Task: estimate the r2SCAN result for trigonal BaSi2 (P-3m1, no. 164) (+2.4% uniaxial strain along [0001]).
Answer: a-axis length 4.042 Å, c lattice constant 5.507 Å, ρ 4.124 g cm⁻³, average nearest-neighbor distance 2.743 Å, shortest Ba nearest-neighbour distance 3.338 Å and distance from barium to the furthest atom in its first coordination sphere 3.338 Å
As measured, BaSi2 (high-pressure form, EuGe2 type, P-3m1) has a density of 4.26 g/cm³. As measured, unstrained BaSi2 (P-3m1) has a = 4.047, c = 5.33 Å (diffraction).

Task: estimate the r2SCAN result for MnRu5Si4 (P4/mmm, no. 123) (remark: not the ground state).
Answer: a-axis length 2.922 Å, c lattice constant 14.78 Å, ρ 8.851 g cm⁻³ and average nearest-neighbor distance 2.497 Å

Task: estimate the PBEsol result for Rh3Sn4 (P-1, no. 2).
Answer: a-axis length 4.085 Å, lattice constant b 5.384 Å, c lattice constant 6.649 Å, ρ 9.506 g cm⁻³, average nearest-neighbor distance 2.651 Å and Rh–neighbour distance averaged over the 8 closest atoms 2.729 Å

Q: What does PBEsol give for Co4CN (Fdd2)?
A: The a-axis length is 8.533 Å, the lattice constant b is 8.798 Å, the c lattice constant is 5.640 Å, the ρ is 8.212 g cm⁻³ and the average nearest-neighbor distance is 1.861 Å.

Task: estimate the r2SCAN result for Li substituting for Si in alpha-quartz SiO2 (P3221) (16.7% Li).
Answer: a-axis length 4.906 Å

Task: estimate the r2SCAN0 result for TaCl5 (C2/m, no. 12).
Answer: a-axis length 18.966 Å, lattice constant b 18.126 Å, c lattice constant 6.052 Å and angle β between lattice vectors a and c 90.63 °

Task: estimate the HSE06 result for Cd3GeS3Te (Amm2, no. 38).
Answer: a-axis length 4.164 Å, lattice constant b 9.414 Å, c lattice constant 10.80 Å, ρ 4.970 g cm⁻³, average nearest-neighbor distance 2.587 Å and shortest Te nearest-neighbour distance 2.788 Å

Q: What does PBE give for BiPS4 (Ibca, no. 73)?
A: The a-axis length is 11.351 Å, the lattice constant b is 10.798 Å and the c lattice constant is 19.923 Å.
Measurements on BiPS4 (Ibca) find a = 10.601, b = 11.112, c = 19.661 Å (diffraction, on the paper's own axes).

Q: What does HSE06+D3 give for LiYBr4 (P2/m, no. 10) (+2% uniaxial strain along [010])?
A: The a-axis length is 6.745 Å, the lattice constant b is 4.155 Å, the c lattice constant is 6.875 Å, the ρ is 3.753 g cm⁻³, the average nearest-neighbor distance is 2.768 Å and the shortest Y nearest-neighbour distance is 2.735 Å.

Q: What does PBEsol give for GeSe2 (Fdd2)?
A: The a-axis length is 8.195 Å, the lattice constant b is 8.202 Å, the c lattice constant is 9.590 Å, the ρ is 4.751 g cm⁻³, the average nearest-neighbor distance is 2.375 Å and the Ge–neighbour distance averaged over the 4 closest atoms is 2.375 Å.
Experiment gives GeSe2 (layered, α-GeS2 type, P21/c) a density of 4.39 g/cm³.

Q: What does r2SCAN+D3(BJ) give for Hf2STe3 (C2/m) (+3% biaxial strain in the (100) plane)?
A: The a-axis length is 17.51 Å, the lattice constant b is 3.998 Å, the c lattice constant is 13.78 Å, the ρ is 6.804 g cm⁻³, the average nearest-neighbor distance is 2.712 Å and the shortest Hf nearest-neighbour distance is 2.537 Å.

Q: What does r2SCAN+rVV10 give for Ge5Si2C7 (R3m, no. 160)?
A: The a-axis length is 2.890 Å, the c lattice constant is 69.26 Å, the ρ is 5.005 g cm⁻³ and the average nearest-neighbor distance is 1.881 Å.

Task: estimate the PBEsol result for CePdCd (P-62m, no. 189).
Answer: a-axis length 7.532 Å, c lattice constant 3.983 Å, ρ 9.138 g cm⁻³, average nearest-neighbor distance 2.867 Å and min. internuclear distance 2.746 Å
In experiments on it, a = 7.677 Å.

Q: What does AM05 give for CsTmCdTe3 (Cmcm, no. 63)?
A: The a-axis length is 4.442 Å, the lattice constant b is 17.219 Å and the c lattice constant is 11.605 Å.
In the lab, it shows a = 4.457, b = 16.824, c = 11.696 Å (293 K, diffraction, on the paper's own axes).

Q: What does r2SCAN give for MgAu2Ga (Fm-3m)?
A: The a-axis length is 6.473 Å, the ρ is 11.95 g cm⁻³, the average nearest-neighbor distance is 2.803 Å, the shortest Mg nearest-neighbour distance is 2.803 Å and the distance from magnesium to the furthest atom in its first coordination sphere is 2.803 Å.

Q: What does r2SCAN give for ZnAlBO4 (I-4, no. 82) (at 8 GPa)?
A: The a-axis length is 4.442 Å, the c lattice constant is 6.843 Å, the ρ is 4.111 g cm⁻³, the average nearest-neighbor distance is 1.573 Å, the shortest B nearest-neighbour distance is 1.463 Å and the distance from boron to the furthest atom in its first coordination sphere is 1.463 Å.